Simulation summary

crystal, space group, case, functional, estimated Stokes shift of the Ce³⁺ emission [eV], predicted full width at half maximum of each of the two Ce³⁺ emission sub-bands at 300 K [meV]
Cs2KYH4F2, I4/mmm, -, an estimate of Ce³⁺'s light (r2SCAN+U ΔSCF and a learned potential's force constants), 0.32, 326
Ca2BN2H, Pnma, -, an estimate of Ce³⁺'s light (PBEsol ΔSCF and a learned potential's force constants), 0.47, 329
tetragonal Sr3SiO5 (tristrontium silicate), #130, site: Sr1, an estimate of Ce³⁺'s light (r2SCAN+U ΔSCF and a learned potential's force constants), 0.37, 246
Sr2LaAlO5, Pbcm, -, an estimate of Ce³⁺'s light (r2SCAN+U ΔSCF and a learned potential's force constants), 0.31, 227
orthorhombic BaSi2O2N2, #60, -, an estimate of Ce³⁺'s light (r2SCAN+U ΔSCF and a learned potential's force constants), 0.16, 163
rhombohedral Sr3(BO3)2 (strontium orthoborate), #167, -, an estimate of Ce³⁺'s light (PBEsol ΔSCF and a learned potential's force constants), 0.30, 219